Computed values

Calculations on a (111)-oriented Cu3Au-type La3In surface (thickness t = 14.7 Å) with PBE yield a surface energy of 0.7 J/m².

With r²SCAN, we obtain for Ac3Sn in Pm-3m a volume of 38 Å³ per atom.

With PBEsol with the coupling to phonons, we obtain for CaZr3P4 in R-3m a Sommerfeld coefficient γ of 7.41 mJ/(mol K²).

With HSE06 defect energies with mass action, we obtain for WS2, doped with 10^20.6 cm⁻³ Nb, grown at 1100 °C with anion share 0.75 and 10^−3.5 bar of hydrogen, annealed at 425 °C (remark: hydrogen from H2 or its compound with the anion, whichever gives it the lower chemical potential) a log10 of the holes per cm³ of 20.60 and a supersaturation of -0.0189 eV.

Calculations on CuVO(PO4) in Cc with r2SCAN+rVV10 yield a largest atomic moment of 1.10 μB, a magnetisation of 0.13 T and a lead of parallel spins over the best other order of 19.7 meV per magnetic atom.

Calculations on CaSeO2 in P3 (element: Se) with r2SCAN, with a core hole yield a mean Se 3d5/2 binding energy with a core hole of 56.07 eV and a range of the Se 3d5/2 binding energies over the sites of 5.62 eV.

With PET-OMAD-S (machine-learned potential), we obtain for B2AsN in P-4m2 a transverse speed of sound in a polycrystal of 5.288 km/s and an elastic Debye temperature of 822.4 K.

With PBEsol, we obtain for TiNbMoAl5 in P4/mmm a formation energy of -0.3 eV per atom.

Calculations on Th2RhAu in Fm-3m with r²SCAN yield a formation energy of -0.6 eV per atom.

With r²SCAN, we obtain for ZrRh in Pm-3m a formation energy of -0.8 eV per atom.

Calculations on NaHgZn4 in P-6m2 with r²SCAN yield a spin polarisation of the current, negative for the minority spin of 0.0 %, a lowest plasma frequency of any direction of 5.53 eV, a highest plasma frequency of any direction of 7.39 eV, a resistivity times mean free path of 14.1 10⁻¹⁶ Ω m², a resistivity times mean free path, along the best axis of 11.1 10⁻¹⁶ Ω m² and a resistivity times mean free path, along the worst axis of 16.3 10⁻¹⁶ Ω m².

Calculations on TaP in I4_1md (at 4 gigapascals) with PET-OMAD-S (machine-learned potential) yield a bulk modulus of 219 GPa. As measured, TaP (I41md) at ambient pressure has a bulk modulus of 225 GPa (synchrotron XRD in a diamond anvil cell).

With MACE-MPA-0 (machine-learned potential), we obtain for RuIr in P-3m1 a volume of 14 Å³ per atom.

Calculations on SrAlSiH in P-3m1 with r2SCAN+D3 yield a formation energy of -0.5 eV per atom.

Calculations on Mn4Pd5Sn4 in P-43m with r²SCAN yield a volume of 19 Å³ per atom.

Calculations on CaTl2Pb in P4/mmm (wavelength: 532, thickness: 10) with PBEsol yield a yellowness b* of 4, a chroma C* of 4, a share of sunlight that a flat surface absorbs of 19 %, a transmittance of daylight through a film 10 nm thick of 28 %, a width of the hyperbolic range of photon energy of 0.00 eV and a contrast of the reflectance between polarisations at 532 nm of 4 points.